DFT results

formula; space group; system; functional; remark; result; expt.
Cs3KMn2Br8; #164; -; r2SCAN+U+rVV10 shifted to the HSE06 gap; -; "long-wavelength refractive index 1.68; high-frequency dielectric constant 2.83; refractive index at 589 nm 1.71; long-wavelength birefringence 0.041; refractive-index anisotropy at 589 nm 0.044; Abbe's number 34"; -
TiAuAl; #107; -; r2SCAN-L; -; "density of states within about 0.2 eV of the Fermi energy 0.531 states/eV per atom; mean magnitude of the group velocity on the Fermi surface 4.096 10⁵ m/s"; -
FrCdCl3; #221; -; r2SCAN+SOC; -; E_form -1.77 eV per atom; -
delafossite CuFeO2; R-3m; start: r²SCAN; spin-polarised G0W0@r2SCAN (with r2SCAN+U's spin-orbit coupling added); -; "conduction band edge spin splitting (r2SCAN+G0W0 with SOC) 0.00 eV; spin-orbit-corrected offset of the lowest empty d level above E_C in single-shot GW starting from r2SCAN 0.00 eV"; -
ZrB2(10-11) (P6/mmm)/Bi4Te3(10-11) (R-3m); -; -; r2SCAN+rVV10; -; "shortest film–substrate distance 2.25 angstrom; dipole potential step across the interface -0.405 eV"; -
TlBiPa2O8; #82; -; r²SCAN; -; "number of 6p electrons per bismuth atom in filled states 1.1; band center ε_6p − E_VBM of occupied Bi states -4.33 eV; number of 6d electrons per protactinium atom in filled states 1.5; band center ε_6d − E_VBM of occupied Pa states -3.99 eV; number of 5f electrons per protactinium atom in filled states 1.4; band center ε_5f − E_VBM of occupied Pa states -2.45 eV"; -
Ge–Sb–Te–Se glass (14 at.% Ge, 49 at.% Sb, 17 at.% Te and 20 at.% Se); -; -; r2SCAN with HSE06's shift; a learned potential made the glass; refractive index at 1550 nm 5.316; -
K2Cd(TeO3)2; #166; -; r²SCAN; -; "V_zz(Te) -38.9 ×10²¹ V/m²; (V_xx − V_yy)/V_zz at the Te site 0.00; V_zz(O) 9.90 ×10²¹ V/m²; (V_xx − V_yy)/V_zz at the O site 0.16; O quadrupolar coupling magnitude 6.13 MHz; position of the highest-frequency peak in the oxygen NQR spectrum 1.83 MHz"; -
In2P2O7; #14; hole carriers; r2SCAN+SOC; The holes are so heavy that they may hop rather than move in bands, which the calculation assumes; "(S²σ/τ)_max at T = 300 K 7.0 ×10¹⁰ W/(m K² s); (S²σ/τ)_max at T = 600 K 9.9 ×10¹⁰ W/(m K² s); (S²σ/τ)_max at T = 900 K 11 ×10¹⁰ W/(m K² s)"; -
BaAl2P2; #14; hole carriers; r2SCAN+SOC; The undoped crystal's own electrons and holes change the coefficient by 10 μV/K or more up to 10¹⁸ per cm³ at 900 K, and the second set's often at heavier doping and lower temperature too. Those values hang on the gap, and on giving electrons and holes the same relaxation time. r2SCAN usually makes a gap too narrow. HSE06 gives these bands a gap of 1.56 eV; "thermopower at 600 K for a doping level of 1e+18 cm⁻³ 656 μV/K; thermopower at 600 K for a doping level of 1e+19 cm⁻³ 458 μV/K; thermopower at 600 K for a doping level of 1e+20 cm⁻³ 260 μV/K; thermopower at 600 K for a doping level of 1e+21 cm⁻³ 80 μV/K"; -
TaFeIrZn; F-43m; -; r2SCAN+SOC; -; m_orb(Fe) for M ∥ a 0.068 μB; -
Ca4HoO(BO3)3; #8; -; r²SCAN; -; second-order elastic constant C46 5.5 GPa; -
Pb2Se3; #12; -; optB86b-vdW; -; magnetization M 0.00 Bohr magnetons per atom; -
CdRhF6; R-3; -; r²SCAN; -; "avg. Bader vol. (Cd) 14.3 Å³; avg. Bader vol. (Rh) 10.4 Å³; avg. Bader vol. (F) 14.1 Å³"; -
TaCuSi2; #129; -; r²SCAN; -; "450 nm reflectance 52 %; 550 nm reflectance 54 %; 633 nm reflectance 56 %; 650 nm reflectance 55 %"; -
Sr2AlNbO6; #87; uniaxial [110] strain of +2.4%; BEEF-vdW; doubtful; "energy difference ΔE with respect to the unstrained lattice 4.109 meV per atom; uniaxial stress (+ tensile, − compressive) 4.502 GPa"; -
ScO glass (atomic ratio Sc:O = 40:60); -; Br_O; HSE; "this method failed its lab check; a learned potential made the glass"; "SD of the (+1/0) level above E_V over sites 0.12 eV; SD of the (0/-1) level above E_V over sites 0.11 eV"; -
SrCaCu10; #47; -; r²SCAN; -; "ε_2 at 3 eV excluding the intraband (Drude) term 7.1; ε_2 at 5 eV excluding the intraband (Drude) term 4.6"; -
Y5ScAu6; Immm; -; r²SCAN; -; "second-order elastic constant C44 29.6 GPa; second-order elastic constant C55 29.9 GPa; second-order elastic constant C66 31.1 GPa"; -
PdPt5; #65; -; r²SCAN; -; "energy width ΔE of the hyperbolic window 0.00 eV; mean interband ε″ (800–2500 nm) 43"; -
Zr2RuPtSb2; I-42d; electrons; HSE06+SOC; -; "(S²σ/τ)_max at T = 300 K 7.6 ×10¹⁰ W/(m K² s); (S²σ/τ)_max at T = 600 K 22 ×10¹⁰ W/(m K² s); (S²σ/τ)_max at T = 900 K 39 ×10¹⁰ W/(m K² s)"; -
YbVO4; #141; -; GGA-PBEsol; -; V/N 12.6 Å3/atom; volume = 12.87 Å³/atom (diffraction)
monoclinic ZrO2; #14; La_Zr–C_O; HSE; "the host may rearrange around C_O–La_Zr(+5); C_O–La_Zr(+5) may not be converged"; μ_spin(q = +5) 0 μB; -
Fe2NiRh; #139; -; r²SCAN; -; "wavelength of the dip in R(λ) 610 nm; reflectance R(λ_dip) 57 %"; -
Ti2CrCN2; Fmm2; -; HSE; -; computed E_gap 0.00 eV; -
HfS3; #63; CB electrons; r2SCAN+SOC; -; "thermopower at 900 K for a doping level of 1e+18 cm⁻³ -659 μV/K; thermopower at 900 K for a doping level of 1e+19 cm⁻³ -465 μV/K; thermopower at 900 K for a doping level of 1e+20 cm⁻³ -274 μV/K; thermopower at 900 K for a doping level of 1e+21 cm⁻³ -126 μV/K"; -
Pd3Si2; P21/m; (11-1) surface; r²SCAN; -; E_vac − E_F 4.77 eV; -
Ca2Ru2BP2; C2/m; -; r²SCAN; -; density of electronic states at ε_F 0.29 per eV per atom; -
CuGaS2(110) (I-42d)/Lu2WO6(001) (P2/c); -; -; r2SCAN+rVV10; -; "W_sep 1.31 J m-2; shortest film–substrate distance 1.82 angstrom; dipole potential step across the interface 0.93 eV"; -
LiCrAs2O7; #5; -; HSE; -; max. abs. magnetic moment per Cr atom (within atomic spheres) 2.44 μB; -
TlIn5S6; #11; -; r2SCAN+rVV10; -; "hole effective mass at 18° from the normal to the ab plane 0.35 mₑ; b-axis hole effective mass 0.41 mₑ; m_h* (18° from a) 1.6 mₑ"; -
Cs3Cu2HgCl9; P-3m1; -; r2SCAN+U+rVV10; -; magnetization M 0.06 Bohr magnetons per atom; -